Computed values

| crystal | space group | case | measured | method | remark | result |
|---|---|---|---|---|---|---|
| Mg2InWO6 (magnesium indium tungsten oxide) | P1 | - | - | r2SCAN+U and HSE06 | - | strongest infrared line 463 cm-1; strongest infrared line's intensity 1172 km/mol; total infrared intensity 8784 km/mol; highest polar longitudinal frequency 809 cm-1 |
| stibioclaudetite (SbAsO3) | - | - | - | r2SCAN+rVV10 and r2SCAN | - | strongest infrared line 611 cm-1; strongest infrared line's intensity 916 km/mol; total infrared intensity 3993 km/mol; highest polar longitudinal frequency 811 cm-1 |
| intermetallic LaNiPtSn2 | P2_1/m | - | - | r²SCAN | - | states at Fermi level with spin-orbit coupling 0.53 per eV per atom |
| RaCa7Nb8O24(O2)4 | P1 | - | - | r²SCAN | - | shear modulus 33 GPa; Young's modulus 89 GPa |
| C15 NbCo2 | Fd-3m | - | volume 12.95 Å³/atom (diffraction) | r²SCAN | - | volume 12.4 Å³/atom |
| RbBaScWO6 | F-43m | - | - | r²SCAN | - | density 6.72 g/cm³; cohesive energy 6.13 eV/atom |
| Lu3Mn3Ga2Si (lutetium manganese gallium silicide) | P-62m | - | volume 18.78 Å³/atom (diffraction) | r²SCAN | - | volume 18.8 Å³/atom |
| Rb2FeCrSe4 (rubidium iron chromium selenide) | Fddd | - | - | r2SCAN+rVV10 | - | hole mass (along a) 1.6 m_e |
| Ag2GaAlTe4 | I-4 | Ga on Ag's site, site 2a at 0 0 0, in the growth that favours it most | - | r2SCAN+rVV10 with HSE06 band edges | further charges may be stable | formation energy with Fermi level at valence band top (charge +2) -0.01 eV; formation energy with Fermi level at valence band top (charge +1) 0.66 eV; formation energy with Fermi level at valence band top (charge 0) 1.31 eV |
| BaZr4Te8 (barium zirconium telluride) | R-3m | - | - | r2SCAN+rVV10 | - | volume 35.9 Å³/atom |
| Cs2NaNF6 | Fm-3m | P = 6 GPa | - | GGA-PBEsol | doubtful | hole mass (harmonic mean over directions) 6.379 m_e |
| cubic SrF2(110)/cubic CsPbCl3(100) stack, fit 2 | - | - | - | r2SCAN+rVV10 | - | work of separation 0.502 J/m²; shortest distance across 2.59 Å; interface dipole -0.928 eV |
| K3Cu3As2 | R-3m | - | - | r2SCAN+rVV10 | - | density 3.99 g/cm³; energy above competing phases -6 meV/atom; cohesive energy 3.04 eV/atom |
| CaZrHf2O7 (calcium zirconium hafnium oxide) | C2 | -1% (001) biaxial strain | - | r²SCAN | without LO-TO splitting | highest zone-center phonon frequency 859 cm-1 |
| hexagonal BN(0001) with a cubic RuAl(100) overlayer | - | - | - | r2SCAN+rVV10 with HSE06 band edges | this method failed a lab check: a barrier's change between two metals on one substrate | electron barrier 2.76 eV; hole barrier 2.76 eV |
| YCu4Zn2 | I4/mmm | +1.5% biaxial strain in the (001) plane | - | GGA-PBEsol | - | volume 14.5 Å³/atom |
| intermetallic Ni13Cu3 | Amm2 | - | - | r²SCAN | - | states at the Fermi level per eV per atom of its element (Ni 3d) 1.29; states at the Fermi level per eV per atom of its element (Cu 3d) 0.30 |
| intermetallic Sr2Pd4InSn3 | P-4m2 | - | - | r²SCAN | - | density 7.65 g/cm³ |
| Ba3TaO6 (barium tantalum oxide) | C2/m | - | - | r²SCAN | - | Curie temperature 87 K; mean field temperature 159 K; Curie Weiss temperature 159 K; magnon bandwidth 290 meV |
| interface between Re(0001) and Al-terminated LiAlO2(101) (γ-LiAlO2 type) | - | - | - | r2SCAN+rVV10 | - | spacing 1.77 Å |
| AgPd(IO3)3 | P-1 | - | - | SCAN | - | lattice constant a 7.306 Å; lattice constant b 8.071 Å; lattice constant c 8.467 Å; cell angle α 63.28 degrees; cell angle β 76.59 degrees; cell angle γ 82.71 degrees |
| AuAlTe2 (gold aluminum telluride) | Ibam | - | - | HSE06+SOC | - | undoped Seebeck coefficient with scattering by density of states (900 K) -501 μV/K |
| magnesium orthovanadate | Cmce | - | - | r²SCAN | - | strongest Raman line 883 cm-1; strongest Raman line percent of area 45; strongest Raman line efficiency 260 ×10⁻⁹ per cm per sr; total Raman efficiency 560 ×10⁻⁹ per cm per sr; mean electronic permittivity 3.56 |
| Cs2KMoCl6 (cesium potassium molybdenum chloride) | Fm-3m | - | - | HSE | - | birefringence at 193 nm on HSE06's bands 0.018; refractive index at 193 nm on HSE06's bands 1.99 |
| ScAgS2 | P3m1 | - | - | r²SCAN | - | volume 20.9 Å³/atom |
| R-3m Bi2Te3(0001) on Cmcm BaZnOS(001) | - | - | - | r2SCAN+rVV10 with HSE06 band edges | - | valence offset (film less substrate) -0.306 eV; conduction offset (film less substrate) -3.42 eV |
| SiSn | Pmma | +2.4% (001) biaxial strain | - | vdW-DF-C09 | - | calculated band gap 0.00 eV |
| (H3O)2H2P2O6 | Pccn | - | - | r2SCAN+rVV10 | - | mean Bader charge (H) 0.67 e; mean Bader charge (P) 3.05 e; mean Bader charge (O) -1.44 e |
| Cu2ZnSiSe2S2 | C2 | - | - | r²SCAN | - | electronic permittivity 7.48; ionic permittivity 2.37; refractive index 2.73; birefringence 0.093; reflectance below the gap 0.216; electronic polarisability 25.4 Å³ per formula unit |
| intermetallic TiNb4Sn | Cmmm | - | - | r²SCAN | - | resistivity times mean free path along worst axis 21.9 ×10⁻¹⁶ Ω m² |
| SnGeS4 | P-42c | - | - | r²SCAN | - | formation energy -0.42 eV/atom |
| FeNb4S8 (iron niobium sulfide) | C2/m | - | - | r2SCAN+rVV10 | - | volume 17.9 Å³/atom |